r2SCAN-L predicts that Ru substituting for Fe (site 1 of 2) in Fe3Co7 (P-6m2) (11.1% Ru) has a density of states within about 0.4 eV of the Fermi energy of 1.049 states/eV per atom, a spin polarization near EF of -61.26 %, a total magnetic moment per cell of 55.92 μ_B and a largest on-site spin moment of 2.614 μ_B. optB88-vdW gives monoclinic NbTe2 a density of states within about 0.4 eV of the Fermi energy of 0.474 states/eV per atom. HSE predicts that neutral interstitial H in MnIn2SnO6 (R3, no. 146) (supercell of 40 atoms) has a density of states within about 0.4 eV of the Fermi energy of 0.034 states/eV per atom, a spin polarization near EF of -2.33 %, a total magnetic moment per cell of 20 μ_B and a largest on-site spin moment of 4.350 μ_B. DFT-LDA predicts that a neutral Cu-on-Y antisite defect in Mg3Y3CuGe2 (P-62m, no. 189) (supercell of 27 atoms) has a density of states within about 0.4 eV of the Fermi energy of 0.356 states/eV per atom. DFT-LDA gives a neutral missing Cu atom in CsCu4S3 (P4/mmm, no. 123) (supercell of 32 atoms) a density of states within about 0.4 eV of the Fermi energy of 0.544 states/eV per atom. r²SCAN gives CrSi2-type NbGe2 a density of states within about 0.4 eV of the Fermi energy of 0.333 states/eV per atom. GGA-PBEsol predicts that YGa2 (P6/mmm, no. 191) has a density of states within about 0.4 eV of the Fermi energy of 0.434 states/eV per atom, a highest zone-center phonon frequency of the computed cell of 278.6 cm-1, a ħω_p (directional average) of 4.893 eV, a Drude ħω_p (ab-plane component) of 5.171 eV, a Drude plasma energy ħω_p along the c axis of 4.283 eV and a ρ0λ averaged over transport directions of 14.31 10⁻¹⁶ Ω m². r²SCAN predicts that Ag substituting for Mg in MgPtCu4 (F-43m) (1 in 4) has a density of states within about 0.4 eV of the Fermi energy of 0.335 states/eV per atom. MS-PBEl gives Nb4Mn4Ru4Al3Ga (P-43m, no. 215) a density of states within about 0.4 eV of the Fermi energy of 0.488 states/eV per atom, a spin polarization near EF of -82.50 % and a largest on-site spin moment of 1.081 μ_B. r2SCAN-L predicts that ScTaFe4 (F-43m) has a density of states within about 0.4 eV of the Fermi energy of 0.717 states/eV per atom, a spin polarization near EF of -1.42 % and a largest on-site spin moment of 2.065 μ_B. As measured, ScTaFe4 (alloy, P63/mmc) has an ordered moment of 0.38 μB (for Fe, 1.5 K, neutron powder diffraction). r2SCAN+rVV10 gives a neutral Ge-on-Ni antisite defect in CoNiZnGe (F-43m, no. 216) (supercell of 32 atoms) a density of states within about 0.4 eV of the Fermi energy of 0.381 states/eV per atom, a spin polarization near EF of -26.76 %, a total magnetic moment per cell of 11.74 μ_B and a largest on-site spin moment of 1.327 μ_B. r²SCAN gives Pd3O8 (R-3, no. 148) a density of states within about 0.4 eV of the Fermi energy of 0.461 states/eV per atom. rVV10 predicts that BaIn2 (Imma) has a density of states within about 0.4 eV of the Fermi energy of 0.352 states/eV per atom. r²SCAN predicts that Ir2Ni (Cmcm, no. 63) has a density of states within about 0.4 eV of the Fermi energy of 1.145 states/eV per atom. HSE gives Ti6Zn5CoN2 (Imma, no. 74) (far configuration) a density of states within about 0.4 eV of the Fermi energy of 0.512 states/eV per atom. GGA-PBEsol gives a neutral missing Mg atom in MgRhNiIn (F-43m, no. 216) (supercell of 32 atoms) a density of states within about 0.4 eV of the Fermi energy of 0.436 states/eV per atom.